When Mg2Pd5P2 (P4/mmm, tetragonal) is calculated with PBEsol, the D_calc is 7.87 g/cm3, the energy above the lowest-energy combination of other phases is -14 meV/atom and the total density of states (TDOS) at E_F is 0.19 per eV per atom. When AlPt2Ga (I4/mmm, tetragonal) is calculated with WC, the average DOS within approximately ±0.2 eV of the Fermi level is 0.382 states/eV per atom, the average Fermi velocity is 8.799 10⁵ m/s, the intraband plasma frequency ω_p (isotropic average) is 7.640 eV, the intraband plasma frequency ω_p (E ∥ ab) is 7.618 eV, the ħω_p,c is 7.684 eV and the directionally averaged resistivity–mean free path product is 8.022 10⁻¹⁶ Ω m². When MnTiO3-I is calculated with PBE, the site-resolved spin magnetic moment of Mn is 3.92 μB. Measurements on it find an ordered moment of 4.529 μB (for Mn, 5 K, neutron powder diffraction). When Cs7Cu7O12(O2)2 (C2/m, monoclinic) (temperature: 300) is calculated with r2SCAN+U, the maximum directional κ_L at 300 K from the r2SCAN+U phonon Boltzmann transport equation is 0.81 W m⁻¹ K⁻¹, the r2SCAN+U BTE mean phonon thermal conductivity at 300 K neglecting phonon-isotope scattering is 0.68 W m⁻¹ K⁻¹, the phonon mean free path at 50% cumulative lattice thermal conductivity at 300 K (BTE, r2SCAN+U) is 12.8 nm, the lattice thermal conductivity along the a axis at 300 K from the Boltzmann transport equation with r2SCAN+U is 0.74 W m⁻¹ K⁻¹ and the b-axis κ_L at 300 K from the phonon BTE with r2SCAN+U is 0.70 W m⁻¹ K⁻¹. We ran r2SCAN on svyatoslavite (CaAl2Si2O8) (remark: signs depend on the cell's orientation) and found that its piezoelectric coefficient e14 is 0.04 C/m2, its piezoelectric coefficient e16 is -0.10 C/m2, its piezoelectric coefficient e21 is -0.25 C/m2, its piezoelectric coefficient e22 is 0.24 C/m2, its piezoelectric coefficient e23 is 0.01 C/m2 and its piezoelectric coefficient e25 is 0.01 C/m2. When C11H15NO3 (P-1) is calculated with r2SCAN+rVV10, the electron eff. mass (30° off the (100) normal) is 2.5 m0, the m_e* at 7° from [1−11] is 3.2 m0 and the m_e* at 20° from b is 33 m0. When Si on Ge's site in alpha-PbO2-type GeO2 (Pbcn) (in the growth that favours it most) is calculated with r2SCAN with HSE06 band edges, the formation energy at the VBM for charge state +2 is 0.96 eV, the formation energy at the VBM for charge state +1 is -0.02 eV and the formation energy at the VBM for charge state 0 is 0.77 eV. When Cu6Zn5In (Cmmm) is calculated with r2SCAN, the cell volume per atom is 13.1 A^3/atom.